Simulation summary

compound	space group	system	method	remark	result	expt.
Pt₂Si	I4/mmm	-	GGA-PBE	-	formation energy -0.69 eV/atom	formation enthalpy = -213.4 kJ/mol
NaZnFe₂O₄	R3̄m	-	r²SCAN	the magnetic order is undecided	largest atomic moment 3.56 μB; magnetisation 0.00 T; size of the spin polarisation at Fermi level 0.0 %	-
cubic Laves phase ZrMo₂	-	P = 2.5 GPa	r²SCAN	-	volume 18.0 Å³/atom	ZrMo2 (Fd-3m) at ambient pressure: volume = 18.36 Å³/atom (diffraction)
B2 ScRu	Pm-3m	-	r²SCAN	-	electron-phonon coupling constant λ 0.367; electrons' mean free path at 300 K 11.08 nm	-
Al₃PAsSb	Imm2	-	TPSS	-	hole mass (harmonic mean over directions) 0.264 m_e	-
Ag₂PdCl₄	Cmce	-	r²SCAN	-	density-of-states mass of the electrons 4.781 mₑ; electron mass in the lightest direction 3.297 mₑ; electron mass in the heaviest direction 4.063 mₑ; electrons' distance to the next band at their edge 0.16 eV; density-of-states mass of the holes 1.385 mₑ; hole mass in the lightest direction 0.969 mₑ	-
Li₂AgGe	F4̄3m	-	LDA	-	lowest optical phonon at the zone centre (negative if imaginary) 149.5 cm⁻¹	-
Tl₂PbTe₂	R3m	-	r2SCAN+rVV10	-	net magnetic moment 0.00 μB/atom	-
NaLiO	Pnma	-	GGA-PBEsol	-	calculated band gap 3.62 eV	-
CoMn₂TaO₆	P1	-	r²SCAN	-	formation energy -2.20 eV/atom	-
Ca₂NbN₃	P1̄	-	r²SCAN	-	mean electron effective mass 0.45 m_e	-
Bi2GeTeO8	P-1	-	r²SCAN	-	formation energy -1.38 eV/atom	-
Ti5MoCu2	I4/mmm	-	GGA-PBE	-	formation energy -0.07 eV/atom	-
YNi2B2	I4/mmm	-	GGA-PBE	-	formation energy -0.45 eV/atom	-
Bi₄Sb₂STe₈	C2/m	two-dimensional structure, 2-layer slab	r2SCAN+rVV10	-	cleavage energy 0.29 J/m2	-
NaGdSiS₄	Pnma	-	r²SCAN	-	density 3.30 g/cm³; energy above competing phases 27 meV/atom; cohesive energy 4.61 eV/atom	-